| composition | unit cell volume [Å³], measured |
|---|---|
| RbSb4F13 (I4/m, Z = 2, diffraction) | 609.3 |
| Er3Al5O12 (garnet, Ia-3d, Z = 8) | 1725 |
| PuTe (Fm-3m, 8 atoms per cell) | 232.7 |
| Sr3SbN (Pm-3m, Z = 1, Guinier powder XRD) | 138.4 |
| MnCu2GeS4 (Pmn21, 16 atoms per cell, single crystal, 293 K, single-crystal X-ray diffraction) | 311.1 |
| C3H9B5O (P-1, Z = 4, 293 K, diffraction) | 667.3 |
| VN (Fm-3m, Z = 4) | 70.55 |
| Gd2Fe14B (P42/mnm, Z = 4, diffraction) | 929.8 |
| Hg3SO6 (schuetteite, P3121, 30 atoms per cell) | 428.9 |
| AgC6O2N2H5S (P212121, 68 atoms per cell, 298 K, diffraction) | 748.8 |
| HgBa2CuO4 (Hg-1201, P4/mmm, 8 atoms per cell, approximate value) | 144.5 |
| H7C6SIN2 (P-1, 34 atoms per cell, 296 K, diffraction) | 430.3 |
| ZnCl2 (α, I-42d, 12 atoms per cell) | 301 |
| CdH2SeO4 (Pnma, Z = 4, 293 K, diffraction) | 392.5 |
| Ba2Nb6Te2O21 (C2/m, Z = 2, diffraction) | 903.5 |
| BaAs2 (Pc, Z = 6, diffraction) | 521.7 |
| C9H10O4 (P21, Z = 2, 298 K, diffraction) | 448.5 |
| LuPd3 (Pm-3m, 4 atoms per cell, diffraction) | 65.73 |
| Y2CoGa8 (Ho2CoGa8 type, P4/mmm, 11 atoms per cell) | 197.2 |
| EuPrCuS3 (Pnma, 24 atoms per cell, powder X-ray diffraction) | 516.4 |
| PbS (rock salt, Fm-3m, 8 atoms per cell) | 210.6 |
| CsFeBP2HO9 (P21/c, 60 atoms per cell, 293 K, diffraction) | 769 |
| Sr3NaNbO6 (R-3c, hexagonal axes, 66 atoms per cell, single crystal, single-crystal X-ray diffraction) | 962.4 |
| K3Cu3P2 (R-3m, hexagonal axes, 24 atoms per cell, diffraction) | 564.7 |
| EuF2 (fluorite, Fm-3m, 12 atoms per cell) | 198.8 |
| Nb (bcc, Im-3m, 2 atoms per cell, 295 K) | 36.14 |
| LaFe4P12 (Im-3, 34 atoms per cell, diffraction) | 480.3 |
| Rh (fcc, Fm-3m, 4 atoms per cell, 298 K) | 55.05 |
| LaP (Fm-3m, 8 atoms per cell, diffraction) | 217.4 |
| CsSiP2O7F (P21, 24 atoms per cell, 200 K, diffraction) | 343 |
| SnTe (Fm-3m, Z = 4, powder XRD at room temperature) | 252 |
| SrAl12O19 (magnetoplumbite, P63/mmc, Z = 2) | 590.4 |